Computed values

Q: What does r²SCAN give for ordered Li₂Se₀.₅S₀.₅ (#166) (superlattice with 2/2 periodicity)?
A: The ΔHf is -1.5 eV/atom.

Task: estimate the RPBE result for rock salt titanium nitride (#225).
Answer: ΔHf -1.5 eV/atom
As measured, it has a formation enthalpy of -336.4 kJ/mol (298 K, nonstoichiometric compound).

Q: What does r²SCAN give for Mg2MnBN3 (P4/mmm)?
A: The ΔHf is -0.8 eV/atom.

Q: What does r²SCAN give for Nb₂Sn (#63)?
A: The ΔHf is 0.0 eV/atom.

Q: What does PET-MAD-S 1.6 (machine-learned potential) give for a sheet of 3R-MoSe2 (R3m) (1 layer) (remark: doubtful: it includes the strain energy of another functional's geometry)?
A: The ΔHf is -0.7 eV/atom.

Q: What does r²SCAN give for AlGd₂Re₂ (#71)?
A: The ΔHf is -0.1 eV/atom.

Task: estimate the HSE06 result for InPSZn (#31).
Answer: ΔHf -0.6 eV/atom

Task: estimate the PBE result for RbNpO4 (Amm2).
Answer: ΔHf -2.4 eV/atom

Task: estimate the r2SCAN+U result for Fe₃O₄Sr (#223).
Answer: ΔHf -1.8 eV/atom

Q: What does r²SCAN give for Cs₂Fe₂O₃Se (#186)?
A: The ΔHf is -1.6 eV/atom.

Task: estimate the SevenNet-0 (machine-learned potential) result for MgO₃Zn₂ (#139).
Answer: ΔHf -1.8 eV/atom

Q: What does r²SCAN give for SrFe2P2 (I4/mmm)?
A: The ΔHf is -0.8 eV/atom.

Q: What does r²SCAN give for V2WOs2Si (P-3m1)?
A: The ΔHf is -0.4 eV/atom.

Task: estimate the PBE result for AgCuSn₃ (#156) (remark: doubtful: it includes the strain energy of another functional's geometry).
Answer: ΔHf 0.2 eV/atom

Q: What does HSE06 give for Pt3Sn2Se6 (R3m)?
A: The ΔHf is -0.5 eV/atom.

Q: What does r²SCAN give for AsLiSc (#62)?
A: The ΔHf is -1.1 eV/atom.

Q: What does r²SCAN give for Ba₂SiS₄ (barium thiosilicate) (#11)?
A: The ΔHf is -1.9 eV/atom.

Task: estimate the r²SCAN result for LiV2O4 (P2/m).
Answer: ΔHf -2.5 eV/atom

Q: What does r2SCAN+rVV10 give for AsRhTe (#198)?
A: The ΔHf is -0.6 eV/atom.

Q: What does r²SCAN give for half-Heusler FeSbTa?
A: The ΔHf is -0.2 eV/atom.

Task: estimate the rev-vdW-DF2 result for Sb₂Sn₃ (#166).
Answer: ΔHf 0.0 eV/atom

Task: estimate the r²SCAN result for As₂CrV (#58).
Answer: ΔHf -0.5 eV/atom

Task: estimate the r²SCAN result for N₅Ta₄U (#194).
Answer: ΔHf -1.3 eV/atom

Q: What does r2SCAN+rVV10 give for Hf₃Na₄Se₁₄ (#15)?
A: The ΔHf is -1.0 eV/atom.

Q: What does PBE give for N₂VW (#187)?
A: The ΔHf is -0.9 eV/atom.

Q: What does r2SCAN+rVV10 give for BiLaTe₃ (#12)?
A: The ΔHf is -1.0 eV/atom.

Task: estimate the r2SCAN+rVV10 result for Ca₅MgP₄ (#11).
Answer: ΔHf -1.3 eV/atom

Task: estimate the PBE result for KLa₂O₅V (#140).
Answer: ΔHf -2.7 eV/atom

Task: estimate the PBEsol result for PdZr (#129).
Answer: ΔHf -0.6 eV/atom
Measurements on PdZr (Cm) find a formation enthalpy of -122.6 kJ/mol (high-temperature mixing calorimetry at 1400 K).

Task: estimate the PBEsol result for an atomically thin sheet of In₆S₅Te.
Answer: ΔHf -0.5 eV/atom

Task: estimate the HSE06 result for AgP₂ (silver diphosphide) (#14).
Answer: ΔHf 0.0 eV/atom
In the lab, it shows a formation enthalpy of -43.3 kJ/mol, or -0.15 eV/atom (298.15 K).

Q: What does optB86b-vdW give for AlO(OH) (aluminum oxyhydroxide) (#31)?
A: The ΔHf is -2.4 eV/atom.
As measured, AlO(OH) (boehmite, Cmcm) has a formation enthalpy of -990.4 kJ/mol (298.15 K).